TiSc2NiO6 in R3 was studied in DFT-PBE, where its calculated density equals 4.37 g/cm³, its E_hull (compound itself excluded from the hull) equals 86 meV/atom and its atomization energy per atom equals 6.48 eV atom⁻¹. Within DFT-PBEsol, A15 IrNb3 (remark: without LO-TO splitting) is found to have a highest-frequency Γ mode without LO–TO splitting of 295 cm⁻¹. Within r2SCAN+rVV10, TaLu2C2 in R-3m is found to have a calculated density of 11.74 g/cm³, an E_hull (compound itself excluded from the hull) of 12 meV/atom, an atomization energy per atom of 7.24 eV atom⁻¹ and a total DOS at the Fermi energy of 0.49 per eV per atom. A two-dimensional (2D) nanosheet of ordered W0.5Mo0.5Te2 in Cm (2-layer stack) was studied in r2SCAN+D3(BJ), where its cleavage energy equals 0.4 J/m2. Within DFT-r2SCAN, AgTa3 in Pm-3m is found to have an atomic volume of 18 Å³/atom. Within a learned potential, on a structure that the potential relaxed and DFT didn't, CuIrB in Fdd2 is found to have a volume after relaxation with a machine-learning interatomic potential instead of DFT of 11.61 Å³/atom, an E_f (MLIP energy and geometry, not DFT-relaxed) of -0.149 eV atom⁻¹ and an energy relative to competing phases from a machine-learning potential, on a geometry optimized with the potential but not with DFT of -25 meV/atom. When it is measured, the volume is 11.74 Å³/atom (diffraction). Within DFT-r2SCAN, Ti11Li4B6O12 in P31m is found to have a ΔHf of -2.3 eV atom⁻¹. Within r2SCAN+U, CoSiF6 in R-3 is found to have a calculated density of 3.75 g/cm³ and an E_hull (compound itself excluded from the hull) of -29 meV/atom. Within DFT-r2SCAN, LiLa2FeO6 in R-3 is found to have an atomic volume of 11 Å³/atom. BaSi in Cmcm was studied in DFT-PBE, where its density of electronic states g(E) within roughly 0.2 eV on either side of the Fermi level equals 0.317 states/eV per atom. Fe4ScP2 in P4_2/mnm (spin polarization neglected) was studied in DFT-r2SCAN, where its K0 equals 234 GPa. Sr3Ag2O4Cl2 in I4/mmm was studied in optB86b-vdW, where its ΔHf equals -2.0 eV atom⁻¹. Sc5Pt2 in Ibam was studied in DFT-r2SCAN, where its atomic volume equals 20 Å³/atom. Within DFT-r2SCAN, CoLaGe in P4/nmm is found to have a calculated density of 7.08 g/cm³, an E_hull (compound itself excluded from the hull) of 37 meV/atom, an atomization energy per atom of 4.78 eV atom⁻¹ and a total DOS at the Fermi energy of 0.43 per eV per atom. Zr2N2S in P-3m1 ((0001) in-plane biaxial strain of -1%) was studied in DFT-PBE, where its calculated energy gap equals 0.5 eV. Experimentally, Zr2N2S (P63/mmc) has an optical gap of 2.9 eV (film, nanostructure, 99 nm, ellipsometry). Within DFT-r2SCAN, Al solute in (001)-oriented Si in contact with Sb at Δμ = −0.4 eV is found to have a surface-clearing potential of -1.07 eV, a surface stress (mean) of -0.260 N/m and a separation from the nearest phase boundary of 0.67 eV. Within DFT (LDA), a two-dimensional (2D) nanosheet of CrSBr in Pmmn (1L) is found to have a cleavage energy of 0.2 J/m2. Si2BON3 in P61 was studied in DFT-r2SCAN, where its ΔHf equals -1.6 eV atom⁻¹. HoTh2As3 in I4/mmm was studied in DFT-r2SCAN, where its calculated density equals 8.99 g/cm³, its E_hull (compound itself excluded from the hull) equals 8 meV/atom and its total DOS at the Fermi energy equals 0.43 per eV per atom. Within DFT-r2SCAN, LiAuIn4 in I422 is found to have a total magnetic moment per atom of 0.0 μ_B/atom. Within DFT-r2SCAN, antifluorite SnMg2 (under 2 GPa pressure) is found to have an atomic volume of 25 Å³/atom. Measurements on SnMg2 (Fm-3m) at ambient pressure find a volume of 25.80 Å³/atom (diffraction). Within DFT-r2SCAN, CeLi2Br2Cl4 in C2/m is found to have a clamped-ion permittivity ε∞ computed with the r2SCAN functional of 4.08. NaSnP in P63mc was studied in DFT-PBE, where its calculated density equals 3.65 g/cm³ and its atomization energy per atom equals 2.90 eV atom⁻¹. LaI3 in Cmcm was studied in r2SCAN+rVV10, where its calculated density equals 5.52 g/cm³, its E_hull (compound itself excluded from the hull) equals -187 meV/atom and its atomization energy per atom equals 3.92 eV atom⁻¹. Experimentally, it has a density of 5.63 g/cm³ and a cohesive energy of 3.67 eV per atom (heats of formation).